Calculated properties

At the r²SCAN level, AuRuBaP in P4/nmm, tetragonal shows a field gradient Vzz (Ba) of -16.2 ×10²¹ V/m², a field gradient's asymmetry (Ba) of 0.00, a quadrupole coupling size (Ba) of 92.6 MHz, a highest NQR line (Ba) of 46.3 MHz, a field gradient Vzz (Ru) of 7.42 ×10²¹ V/m² and a field gradient's asymmetry (Ru) of 0.00.
At the r²SCAN level, Mo3W5 in P4/mmm, tetragonal shows an electrons per atom (filled shells, W 5d) of 4.9, a band centre from the Fermi level (filled shells, W 5d) of -3.17 eV, an electrons per atom (filled shells, Mo 4d) of 5.2 and a band centre from the Fermi level (filled shells, Mo 4d) of -3.11 eV.
According to r²SCAN, Ni12IrPt3 in P4/mmm has a nearest neighbours (Ni–Ir) of 2.54 Å, a nearest neighbours (Ni–Ni) of 2.54 Å and a nearest neighbours (Ni–Pt) of 2.55 Å.
At the DD-r2SCANH level, OsNaKO4 in I-4, tetragonal shows a theoretical smallest direct gap of 5.073 eV.
At the optB86b-vdW level, thiospinel Ni2FeS4 shows a volume of 14.5 Å³ per atom. As measured, it has a volume of 15.14 Å³/atom (diffraction).
According to PBEsol, SiO2 in C2/m has a bulk modulus of 239 GPa. Measurements on SiO2 (amorphous, fused silica) find a bulk modulus of 37 GPa (approximate value).
According to PBEsol, NbV2Mo in F-43m has a volume of 14.7 Å³ per atom.
According to r2SCAN+U+rVV10, RbNiAsCl6 in P312 has a theoretical band gap of 2.91 eV.
At the r2SCAN with HSE06 band edges level, a P vacancy defect (v_P) in orthorhombic CdP2 (4a (0.01, 0.73, 0.15)) shows a transition level above valence band (-2/-3) of 2.05 eV and a transition level below conduction band (-2/-3) of 0.06 eV.
According to r²SCAN, Rh5Ti4Zr in P4/mmm, tetragonal has a nearest neighbours (Ti–Rh) of 2.59 Å and a nearest neighbours (Zr–Rh) of 2.97 Å.
At the HSE06 + SOC level, CdGaSbS in R3m shows a undoped Seebeck coefficient (a, 600 K) of 112 μV/K, a undoped Seebeck coefficient (a, 900 K) of 68 μV/K, a undoped Seebeck coefficient (c, 600 K) of -674 μV/K and a undoped Seebeck coefficient (c, 900 K) of -501 μV/K.
At the HSE06 level, a Hf–vacancy defect pair (Hf_In–v_Zn) in ZnGaInO4 in P2/m, monoclinic (chemically ordered alloy) shows a binding energy (positive if they attract) (Hf_In(+1) + v_Zn(-2) → Hf_In–v_Zn(-1)) of 0.92 eV.
According to r²SCAN, Bi3TlF10 in Fm-3m, cubic has a theoretical least direct gap with spin-orbit coupling of 4.12 eV.
At the HSE06 level, substitutional Cr on the Hf site (Cr_Hf) in HfO glass (atomic ratio Hf:O = 33.3:66.7) (mean of the individual site values) (remark: this method failed its lab check; a learned potential made the glass) shows a transition level above valence band (-1/-2) of 3.85 eV, a transition level below conduction band (-1/-2) of 1.77 eV, a transition level above valence band (+1/-1) of 1.70 eV and a transition level below conduction band (+1/-1) of 3.92 eV.
According to PBE0, Hf on Si's site in β-Si3N4 in P63/m (remark: some electrons of Hf_Si(-2) may be the host's own) has a transition level above valence band (-1/-2) of 5.44 eV.
At the r²SCAN level, LuKO2 in R-3m, rhombohedral (T = 300 K) shows a lattice thermal conductivity within one 100 nm grain (a) of 9.2 W/(m K), a lattice thermal conductivity within one 100 nm grain (b) of 9.2 W/(m K) and a lattice thermal conductivity within one 100 nm grain (c) of 2.7 W/(m K).
At the r²SCAN level, SnZn3La4 in R-3m, rhombohedral shows a net moment of 0.00 μB per atom.
According to r2SCAN+rVV10, rhombohedral YOF(0001) with a tetragonal TiAl3(001) overlayer (remark: this method failed a lab check: work of separation) has a work of separation of 0.582 J/m².
At the vdW-DF level, CuRuLa2C in P4/mmm, tetragonal (remark: doubtful: it includes the strain energy of another functional's geometry) shows an energy of formation of -0.27 eV per atom.
At the r²SCAN level, SnCo2Sc in P6_3/mmc, hexagonal shows a states at the Fermi level per eV per atom of its element (Sc 3d) of 0.44, a states at the Fermi level per eV per atom of its element (Co 3d) of 0.53, a states at the Fermi level per eV per atom of its element (Sn 5s) of 0.012 and a states at the Fermi level per eV per atom of its element (Sn 5p) of 0.21.
At the r²SCAN level, Sc2YSe in Cmcm, orthorhombic shows a site moments (Y) of 0.11 μB and a site moments (Sc) of 0.17 μB.
According to r²SCAN, MgHfRhPt in F-43m has a states at Fermi level with spin-orbit coupling of 0.58 per eV per atom and a cohesive energy with spin-orbit coupling of 5.49 eV/atom.
According to PET-OMat-S+D3(BJ) (machine-learned potential), InGaS2 in R3m (-1% uniaxial strain along [0001]) has a lowest optical phonon at the zone centre (negative if imaginary) of 24.81 cm⁻¹.
At the r2SCAN+U level, MnLi2SiO4 in Pc, monoclinic shows an energy of formation of -2.62 eV per atom.